Q: What does r²SCAN give for SmPO4 in P6_422?
A: The volume is 15.0 Å³ per atom.
In experiments on SmPO4 (P21/c), the volume is 11.85 Å³/atom (diffraction).

Task: estimate the r²SCAN result for BaPd5Si2 in Immm.
Answer: volume 18.1 Å³ per atom

Task: estimate the r²SCAN result for MgPb3Se2Te2 in R3m (-1% biaxial strain in the (10-10) plane).
Answer: volume 29.6 Å³ per atom

Q: What does PET-OMat-S+D3(BJ) (machine-learned potential) give for Ga5NPAs3 in Cm?
A: The volume is 19.6 Å³ per atom.

Task: estimate the r²SCAN result for ordered In0.75Al0.25As in Pm (P1 order with 42% unlike pairs).
Answer: volume 27.0 Å³ per atom

Task: estimate the GGA-PBEsol result for ScPt2Ge in Cmcm.
Answer: volume 16.3 Å³ per atom

Task: estimate the rev-vdW-DF2 result for As2SSe2 in R-3m.
Answer: volume 22.2 Å³ per atom

Task: estimate the r²SCAN result for ordered Mg0.5Zn0.5O in R-3m (+0.8% uniaxial strain along [0001]).
Answer: volume 9.6 Å³ per atom

Q: What does r2SCAN+rVV10 give for KTl2NpCl8 in P2/m?
A: The volume is 32.5 Å³ per atom.

Task: estimate the r2SCAN+rVV10 result for FrCoS2 in Immm.
Answer: volume 28.6 Å³ per atom

Task: estimate the r²SCAN result for ScPtAlSi in Cmc21.
Answer: volume 16.3 Å³ per atom

Q: What does r²SCAN give for V3CrIn2C2 in P3m1?
A: The volume is 13.4 Å³ per atom.

Q: What does r²SCAN give for HgIn2GeN4 in I-42m?
A: The volume is 14.5 Å³ per atom.

Task: estimate the r²SCAN result for BeMoO4 in I-4.
Answer: volume 19.1 Å³ per atom

Q: What does r²SCAN give for ScMn3Ni6Cu6 in R3?
A: The volume is 12.4 Å³ per atom.

Q: What does r²SCAN give for Cs3PbCd2F9 in P-3m1?
A: The volume is 19.3 Å³ per atom.

Task: estimate the r2SCAN+rVV10 result for Rb3Nb2S11 in P2_1/c.
Answer: volume 27.0 Å³ per atom
In experiments on it, the volume is 27.43 Å³/atom (diffraction).

Q: What does r2SCAN+rVV10 give for Rb2AgInCl6 in R-3?
A: The volume is 27.3 Å³ per atom.

Q: What does r²SCAN give for LiTaO3 in C2/m?
A: The volume is 12.0 Å³ per atom.
Experimentally, LiTaO3 (R3c) has a volume of 10.57 Å³/atom (293 K, diffraction).

Q: What does HSE06+D3 give for C7H8N4S in P2_1?
A: The volume is 10.1 Å³ per atom.
In the lab, C7H8N4S (P21) shows a volume of 10.49 Å³/atom (296 K, diffraction).

Task: estimate the HSE result for WO2 in I4/m.
Answer: volume 12.0 Å³ per atom
Experimentally, WO2 (P21/c) has a volume of 11.09 Å³/atom (diffraction).

Q: What does GGA-PBEsol give for GaAl2N2As in I-4m2?
A: The volume is 14.1 Å³ per atom.

Q: What does r²SCAN give for KC4O3N2H4Br in P2_1/c?
A: The volume is 12.9 Å³ per atom.
As measured, KC4O3N2H4Br (P21/c) has a volume of 12.91 Å³/atom (298 K, diffraction).

Q: What does SevenNet-0 (machine-learned potential) give for CuInSiTe4 in I-4?
A: The volume is 31.8 Å³ per atom.

Task: estimate the r2SCAN+rVV10 result for NaSbBr4 in C2.
Answer: volume 31.7 Å³ per atom

Q: What does r²SCAN give for SrNiPdP2 in I-4m2?
A: The volume is 16.5 Å³ per atom.

Q: What does r²SCAN give for TaPO5 in P4/nmm?
A: The volume is 11.9 Å³ per atom.
When TaPO5 (P21/c) is measured, the volume is 14.08 Å³/atom (diffraction).

Task: estimate the r²SCAN result for ScMg2In in Cmcm.
Answer: volume 21.9 Å³ per atom

Q: What does r²SCAN give for BaPdIrSi2 in I-4m2?
A: The volume is 21.2 Å³ per atom.

Task: estimate the r2SCAN+rVV10 result for NiIn2Te4 in P1.
Answer: volume 32.0 Å³ per atom

Q: What does r²SCAN give for Rb4Cu3HgF12 in Im-3m?
A: The volume is 14.7 Å³ per atom.

Q: What does PET-OMat-S (machine-learned potential) give for VMo2Si3C6 in P3m1?
A: The volume is 11.4 Å³ per atom.